Calculated properties

1. La4Pt2In (Pbam): r2SCAN N(E_F) 0.67 per eV per atom
2. monoclinic Ta2O5 (100)/cubic Rb2S (111) stack: r²SCAN+rVV10 with HSE06 band edges E_v(film) - E_v(substrate) -3.98 eV, E_c(film) - E_c(substrate) -2.25 eV
3. Cu2GeSe3 (copper germanium selenide) (Cc, #9): r2SCAN rms vibrational amplitude of Cu in the a direction at 298 K 0.130 Å, b-axis RMS displacement of Cu at 298 K 0.128 Å, u_rms,∥c(Cu, 298 K) 0.132 Å, rms vibrational amplitude of Ge in the a direction at 298 K 0.095 Å, b-axis RMS displacement of Ge at 298 K 0.097 Å, u_rms,∥c(Ge, 298 K) 0.100 Å
4. MnGaGe (P4/nmm), Mn 2p core level, reference: ferromagnetic MnP, in space group 62: r2SCAN Fermi-referenced E_B 638.55 eV, core-level shift -0.15 eV, initial-state BE shift -0.49 eV, screening contribution to the core-level shift 0.33 eV
5. V3BaO8 (P2_1/m, #11): r²SCAN+U B/G ratio 2.21, longitudinal acoustic velocity 5.21 km s⁻¹, transverse elastic wave velocity v_t 2.77 km s⁻¹, mean acoustic wave velocity 3.09 km s⁻¹, θ_D 387 K, minimum phonon thermal conductivity 1.1 W/(m K)
6. Ni2ZnO4 (I4_1/a, #88): r²SCAN+U volume per atom 9.8 A^3/atom
7. Sr4BaN2O2 (C2/m, #12): r²SCAN+D3(BJ) volume per atom 21.4 A^3/atom
8. Co2Na2B12O21 (C2/c, #15): r²SCAN+U shifted to the HSE06 gap refractive index at 589 nm in a direction 4° from the a axis 1.58, refractive index n along [010] at λ = 589 nm 1.60, 589 nm index of refraction with vibration direction nearly normal to (001) 1.64
9. RhGe2 (Fm-3m, #225): PET-OMat-S (machine-learned potential) polycrystalline longitudinal elastic wave velocity v_l 4.170 km s⁻¹, isotropic aggregate V_S 1.278 km s⁻¹, elastic Debye temperature θ_D 166.8 K
10. CaAgNaCl4 (Imma, #74): r²SCAN+rVV10 volume per atom 25.6 A^3/atom
11. Al9Ni3Y (R32, #155): r2SCAN volume per atom 15.9 A^3/atom
12. PdNi2P (I-4, #82): r2SCAN density 8.97 g/cm^3, energy above the lowest-energy combination of other phases 46 meV/atom, crystal binding energy relative to isolated atoms 4.64 eV/atom, density of states at the Fermi level 0.44 per eV per atom
13. half-Heusler yttrium palladium bismuthide(111) surface (F-43m, #216), Y termination above Pd, from the bulk band edges: r2SCAN surface electron affinity χ 2.81 eV
14. SnAlS2 (I4/mcm, #140): r2SCAN computed E_gap 0.00 eV
15. Fm-3m Rh(111) on F-43m AlAs(111)A: r²SCAN+rVV10 shortest interfacial contact distance 2.37 Å, interfacial dipole 0.0515 eV
16. SnAu2Gd2(100) surface (P4/mbm, #127), a half layer of Sn termination above Au: r2SCAN site-projected magnetic moment of the outermost Gd atoms 7.12 μ_B
17. Nb3TeI7 (P3m1): r²SCAN+rVV10 and r²SCAN (remark: signs depend on the cell's orientation) d15 coefficient 4.1 pC/N, d22 coefficient 2.0 pC/N, d31 coefficient -0.8 pC/N, d33 coefficient 8.2 pC/N
18. RhCa2 (I4/mmm, #139): PET-OMat-S (machine-learned potential) bulk elastic modulus 26 GPa
19. CePd2Ga3 (P6/mmm): r2SCAN (remark: the magnetic order is undecided) net magnetic moment μ 0.00 μB/atom
20. Al6Ge5 (R-3c, #167), Al 2p level, reference: aluminium, in space group 225: r2SCAN binding energy relative to the valence band maximum 72.85 eV, core-level shift 0.15 eV, initial-state BE shift -0.04 eV, screening contribution to the core-level shift 0.19 eV
21. Pb3V2O8 (lead orthovanadate) (R-3m, #166): r2SCAN volume per atom 14.5 A^3/atom; vs experimental value: volume = 16.27 Å³/atom (diffraction)
22. Sn2Mg2Rb3Cs (Pm, #6): r2SCAN effective mass of electrons 0.32 m0
23. Nb8Ta3(001) surface (C2/m, #12), slab thickness = 18.6 Å: rev-vdW-DF2 (remark: doubtful: it includes the strain energy of another functional's geometry) γ_surf 2.80 J/m2
24. Al4CuPt (P4/mmm, #123): r2SCAN product of resistivity and electron mean free path along the least favourable axis 11.4 ×10⁻¹⁶ Ω m²
25. PdUAs2 (P4/nmm, #129): PBEsol net magnetic moment μ 0.30 μB/atom
26. Sc6CuSe3S2 (C2/m, #12): r2SCAN reflectance (λ = 450 nm) 28 %, reflectance (λ = 550 nm) 33 %, reflectance (λ = 633 nm) 43 %, reflectance (λ = 650 nm) 45 %
27. La10Sb3Se7 (C2/m): r²SCAN+rVV10 density of states at the Fermi level with spin-orbit coupling 0.50 per eV per atom
28. NaCaRuCl6 (P-31c): r²SCAN+rVV10 shifted to the HSE06 gap computed absorption onset energy minus bandgap 0.03 eV, E_onset (direct absorption, α = 10/μm) 3.97 eV, α at 589 nm (direct transitions only) 0.00 per μm, ideal PCE at 0.5 μm absorber thickness (direct transitions only) 11.1 %
29. C-type lutetia, Zr substituting for Lu, 8a position (0, 0, 0), optimal growth conditions for forming this defect: r²SCAN with HSE06 band edges (remark: further charges may be stable) E_form (E_F at midgap) -1.48 eV
30. amorphous Hf83Ta17 oxide: r²SCAN+rVV10 (remark: a learned potential made the glass) Cahill-Pohl minimum thermal conductivity at 300 K 0.89 W/(m K), Cahill minimum lattice thermal conductivity κ_min at high temperature 0.97 W/(m K), longitudinal speed of sound 4.60 km s⁻¹, v_T 2.40 km s⁻¹
31. Ni2PdPtSiGe3 (Pm, #6), -2.4% strain applied along the [001] axis: SevenNet-l3i5 (machine-learned potential) volume per atom 14.8 A^3/atom
32. Rb2HOBr (P2_1/m, #11): r²SCAN+D4 computed E_gap 3.97 eV